Simulation summary

[r2SCAN+rVV10] Sr2Rh3AgBi4 (space group P-4m2, #115): unscreened Drude plasma energy = 3.97 eV, lowest of the three principal unscreened plasma energies = 2.97 eV, lowest plasmon excitation energy = 13.12 eV, −ε1/ε2 at 633 nm = 0.37, solar absorptance at zero transmittance = 44 %, visible light transmittance of a 10 nm film = 48 %
[r2SCAN] SrCo2B2 (space group I4/mmm): shear modulus of elasticity = 75 GPa, Young's modulus E = 184 GPa
[r2SCAN+U] YCrO4 (space group I4_122, #98): bandgap pressure coefficient αP = 1.8 meV/GPa, theoretical band gap volume deformation potential = -0.24 eV, theoretical direct band gap deformation potential ∂Eg,dir/∂ln V = 0.19 eV, volume dependence of the magnetic moment, ∂ln m/∂ln V = 0.36, K = 135 GPa [observed: YCrO4 (zircon, I41/amd): bulk modulus 136 GPa (powder, 300 K, high-pressure XRD)]
[r2SCAN+rVV10] C4H13Na5O16P2 (space group C2/c, #15): 2p orbital population per O atom (occupied states) = 4.9, DOS-weighted average of E − E_VBM over occupied O 2p states = -2.63 eV
[r2SCAN + SOC] Na2Sn(C2O4)2 (space group C2/c), holes: maximum power factor per unit relaxation time (PF/τ) at 300 K = 13 ×10¹⁰ W/(m K² s), maximum power factor per unit relaxation time (PF/τ) at 600 K = 15 ×10¹⁰ W/(m K² s), maximum power factor per unit relaxation time (PF/τ) at 900 K = 13 ×10¹⁰ W/(m K² s)
[r2SCAN + SOC] Si2Se (space group Cmcm, #63), n-type carriers (remark: The undoped crystal's own electrons and holes change the coefficient by 10 μV/K or more up to 10¹⁹ per cm³ at 300 K, up to 10¹⁹ at 600 K and up to 10²⁰ at 900 K, and the second set's often at heavier doping and lower temperature too. Those values hang on the gap, and on giving electrons and holes the same relaxation time. r2SCAN usually makes a gap too narrow. HSE06 gives these bands a gap of 0.50 eV): maximum PF/τ at 600 K with a Seebeck coefficient of at least 100 μV/K in magnitude = 13 ×10¹⁰ W/(m K² s), maximum PF/τ at 900 K with a Seebeck coefficient of at least 100 μV/K in magnitude = 21 ×10¹⁰ W/(m K² s)
[r2SCAN] Rb3ThF7 (space group Cm, #8): theoretical Eg (direct) = 6.78 eV, theoretical band gap in the presence of spin-orbit coupling = 6.51 eV
[PBEsol] CaO2 (space group Cmcm, #63), ε_biax = +3% in the (001) plane (remark: without LO-TO splitting): ω_max(Γ) = 878 1/cm
[r2SCAN] Cr19S30 (space group P-1, #2): 3d orbital population per Cr atom (occupied states) = 4.7, barycentre of the filled part of the Cr 3d band referenced to the Fermi energy = -2.30 eV, 3p orbital population per S atom (occupied states) = 4.6, barycentre of the filled part of the S 3p band referenced to the Fermi energy = -3.07 eV
[HSE06] Ag2GaAlSe4 (space group I-4, #82), gallium-on-silver antisite, 2a (0, 0, 0) (remark: further charges may be stable): (+2/+1) defect level above the top of the valence band = 1.14 eV, (+2/+1) defect level below the bottom of the conduction band = 0.75 eV, (+1/0) defect level above the top of the valence band = 1.20 eV, (+1/0) defect level below the bottom of the conduction band = 0.68 eV
[r2SCAN+rVV10] K2Zn2BiAs (space group P-6m2): theoretical Eg = 0.00 eV
[r2SCAN] HfSeS (space group P3m1): no = 3.217, refractive index nc (E ∥ c) = 2.286
[r2SCAN] Cu10Ge3 (space group P6_3/m, #176): imaginary part of the interband dielectric function at 3 eV = 13, imaginary part of the interband dielectric function at 5 eV = 7.2
[r2SCAN] TiNiGa (space group P-62m): 11 component of the elastic stiffness tensor in Voigt notation = 259 GPa, 12 component of the elastic stiffness tensor in Voigt notation = 83.5 GPa, 13 component of the elastic stiffness tensor in Voigt notation = 160 GPa, 33 component of the elastic stiffness tensor in Voigt notation = 146 GPa, 44 component of the elastic stiffness tensor in Voigt notation = 107 GPa
[r2SCAN] Na2NiPdH6 (space group Fm-3m): nearest-neighbour bond length d(Ni–H) = 1.64 Å, nearest-neighbour bond length d(Pd–H) = 1.83 Å, nearest-neighbour bond length d(Na–H) = 2.46 Å
[GW (G₀W₀@r2SCAN)] AgBiP2S6 (space group P-1, #2): theoretical Eg = 2.07 eV [observed: band gap 1.7 eV (powder, 295 K, diffuse reflectance)]
[r2SCAN+U] Mn3Cr3O8 (space group C2/m), at 600 K: median phonon mean free path for heat conduction = 41 nm, v_median of heat-carrying phonons = 3.7 km/s, median heat-carrier lifetime = 9.7 ps
[r2SCAN+rVV10] AgPbBr4 (space group P2_1/c, #14): unscreened Drude plasma energy = 1.79 eV, lowest of the three principal unscreened plasma energies = 1.09 eV, lowest plasmon excitation energy = 1.77 eV, width of the transparency window above the plasmon = 0.00 eV, solar absorptance at zero transmittance = 79 %, visible light transmittance of a 10 nm film = 86 %
[r2SCAN+rVV10] Rb2CeBr4F2 (space group C2/m, #12): me* (DOS) = 42 m0, conduction band effective density of states Nc at 300 K = 6.8e+21 cm^-3, energy difference between the first and second conduction bands = 0.12 eV, hole mass = 1.9 m0, m*_DOS,h = 3.5 m0, effective DOS Nv (T = 300 K) = 1.6e+20 cm^-3
[r2SCAN and r2SCAN+rVV10] Ba2S3 (space group I4_1md, #109) (remark: signs depend on the cell's orientation): r33 = -4.88 pm/V, r51 = 1.24 pm/V, r13 = 0.26 pm/V
[r2SCAN] Ca5LaMg6 (space group Immm, #71): incompressibility = 28 GPa
[r2SCAN] ScHfNi2Sn2 (space group P3m1): real permittivity ε′ at 633 nm = 9.7, ε2 at 633 nm = 23
[MACE-MPA-0 (machine-learned potential)] Mo5WIr4Ni2 (space group Cm, #8): incompressibility = 303 GPa
[r2SCAN] ZnAu2F12 (space group C2/c, #15): r²SCAN bandgap excluding SOC = 2.37 eV